compound; space group; case; measured; functional; remark; result
PbVO3Cl; Pnma; -; -; r²SCAN+rVV10; -; "Pb 6s orbital occupancy per atom 1.9; barycentre of the filled part of the Pb 6s band referenced to the valence band edge Ev -5.18 eV; Pb 6p orbital occupancy per atom 0.9; barycentre of the filled part of the Pb 6p band referenced to the valence band edge Ev -2.68 eV; V 3d orbital occupancy per atom 2.9; barycentre of the filled part of the V 3d band referenced to the valence band edge Ev -3.56 eV"
GdYS2F2; P4mm; -; -; r²SCAN shifted to the HSE06 gap; -; "calculated onset energy in excess of the band gap Eg 0.43 eV; direct absorption onset at α = 10 μm⁻¹ 3.89 eV; direct-transition absorption coefficient α(589 nm) 0.00 per μm; maximum theoretical PV efficiency for a 0.5-micrometer-thick absorber (direct absorption only) 9.0 %"
TaV2PtN; P4/mmm; -; -; DFT (r2SCAN); -; magnitude of the V spin magnetic moment with spin-orbit coupling 1.20 μB
MgCd2S3; Imm2; hole transport; -; HSE06 + spin-orbit coupling; -; maximum S²σ/τ at 300 K for abs(S) ≥ 100 μV/K 16 ×10¹⁰ W/(m K² s)
UPtSn; P-62m; (10-10) surface, 6.3 Å film; -; DFT (PBEsol); -; "DOS near EF (about ±0.2 eV) 2.512 states/eV per atom; spin polarization ratio near the Fermi energy 71.93 %"
VWAs4; Cm; -; -; DFT (r2SCAN); -; cell volume per atom 16.6 Å3/atom
cubic ZrN; -; sheared by +6.75% between the [001] and [110] axes; -; rSCAN; -; "DOS near EF (about ±0.2 eV) 0.308 states/eV per atom; average electron speed at the Fermi level 10.41 10⁵ m/s; shear stress σs 8.354 GPa"
Y2AlH2; I4/mmm; (102) surface; -; DFT (r2SCAN); -; WF 3.46 eV
ZnInAl; Pm; -; -; DFT (r2SCAN); -; "spectral width of the hyperbolic regime 0.00 eV; absorptive part ε2 of the interband dielectric function averaged from 800 to 2500 nm 70"
Y4As3Te; P63/mmc; -; -; r²SCAN+rVV10; -; "centroid of the occupied Te 5s PDOS (EF = 0) -12.44 eV; Te 5p orbital occupancy per atom 4.6; centroid of the occupied Te 5p PDOS (EF = 0) -4.07 eV"
CuRhF5; C2/c; -; -; r²SCAN+U+rVV10; -; "ΔE_hull 134 meV atom⁻¹; mass density 5.03 g cm⁻³"
KClF6; R-3; -; -; r²SCAN + spin-orbit coupling; -; "magnitude of the valence-band spin splitting 0.00 meV; linear-in-k valence-band spin-splitting parameter 0.00 eV Å; magnitude of the conduction-band spin splitting 0.00 meV; spin-splitting coefficient α for conduction electrons 0.00 eV Å"
W3MoSe6S2; P3m1; -; -; r²SCAN+rVV10 and r²SCAN; -; "main Raman peak position 255 cm-1; percentage share of the strongest Raman line in the spectrum's area 40; Raman efficiency of the strongest peak 1900 ×10⁻⁹ per cm per sr; spectrally integrated Raman efficiency (all bands) 4800 ×10⁻⁹ per cm per sr; average electronic dielectric constant 11.80"
LaTaO4; Cmc21; -1% uniaxial strain parallel to [010]; unstrained LaTaO4 (monoclinic P21/c): electronic permittivity 4.63 (ceramic, 300 K, infrared reflectivity fit); DFT (PBEsol); -; "lowest Γ-point phonon frequency excluding acoustic modes (imaginary reported as negative) 55.05 cm-1; average electronic part of the relative permittivity 5.168; n_avg (long-wavelength limit, mean over directions) 2.273"
Sc12Fe6Sb; Im-3; -; -; DFT (r2SCAN); -; density of states at the Fermi level with spin-orbit coupling 0.91 per eV per atom
TlInSeCl6; I-4; -2.4% uniaxial strain along [001], other dimensions held; -; DFT (r2SCAN); -; "strain-induced change in total energy 1.442 meV atom⁻¹; axial stress under uniaxial loading (tensile positive) -0.735 GPa"
CaSWO6; P3; -; -; DFT (r2SCAN); without LO-TO splitting; highest Γ-point phonon frequency 1003 cm-1
Ca2CdSb2; Pnma; -; -; r²SCAN+rVV10; -; "electron DOS effective mass 0.61 m_e; effective conduction band density of states (300 K) 1.2e+19 cm⁻³; energy separation to the next conduction band 0.00 eV; mh* 0.29 m_e; hole density-of-states effective mass 0.34 m_e; effective density of states at the valence band edge at 300 K 4.9e+18 cm⁻³"
K5CuSbAs; R3m; -; -; ωB97X; -; calculated direct gap Eg,dir 5.318 eV
InGa3S4; R3m; at 4 GPa; -; r²SCAN+D3(BJ); -; "unit-cell parameter a 3.581 Å; lattice parameter c 44.89 Å; mass density 4.518 g cm⁻³; mean nearest-neighbour distance 2.351 Å; shortest Ga–neighbor distance in the first coordination shell 2.314 Å; distance from Ga to its farthest first-shell neighbor 2.572 Å"
CdGaPS; R3m; at 600 K; -; DFT (r2SCAN); -; "third- to second-order force ratio F3/F2 in percent at classical thermal displacements 26; four-phonon percentage of the total scattering rate of heat-carrying phonons 27; percentage contribution of tunneling to thermal conductivity 1"
Ca6In2O; Fm-3m; -; -; hybrid DFT (HSE06); -; lowest Γ-point phonon frequency excluding acoustic modes (imaginary reported as negative) 26.39 cm-1
a-C:H (7 at.% H, mass density 2.408 g cm⁻³); -; -; -; r²SCAN+rVV10; "a learned potential made the glass; this method failed its lab check; its conductivities tend to be low"; "Allen-Feldman thermal conductivity at 300 K 1.83 W/(m K); thermal diffusivity (300 K) 0.996 mm²/s"
ordered Ta2Sn0.5Ge0.5C; P-6m2; -; -; DFT (r2SCAN); -; bulk modulus 200 GPa
Zr3GeO8; I-42m; Pd dopant on a Ge site, substitution level 1/4; -; DFT (r2SCAN); -; energy of substitution 6.33 eV
TlPHS3; C2/m; -; -; DFT (r2SCAN); -; cell volume per atom 22.4 Å3/atom
Ca2YNbO6; P21/c; -; -; DFT (r2SCAN); -; "vibrational free energy at 50 K 60 meV atom⁻¹; vibrational free energy at 100 K 58 meV atom⁻¹; vibrational free energy at 200 K 49 meV atom⁻¹; vibrational free energy at 298 K 31 meV atom⁻¹; vibrational free energy at 600 K -60 meV atom⁻¹; vibrational free energy at 1000 K -238 meV atom⁻¹"
chalcopyrite CuInS2; I-42d; -; band gap 1.53 eV (chalcopyrite, 300 K); hybrid DFT (HSE06); -; calculated direct gap Eg,dir 1.295 eV
CaPd2Al5; Immm; -; -; DFT (r2SCAN); -; bulk modulus 89 GPa
C2H4O2N2; P21/c; -; -; r²SCAN+rVV10; -; "linear pressure coefficient of Eg -65.6 meV/GPa; calculated slope of Eg versus the natural logarithm of volume 1.25 eV; calculated volume deformation potential of the minimum direct band gap 1.25 eV; K 19.0 GPa"
Ti2Mo2C3 (31-1); C2/m; -; -; DFT (r2SCAN); -; WF 4.00 eV
NiCrTiS4; Imma; -; -; hybrid DFT (HSE06); -; calculated Eg 0.00 eV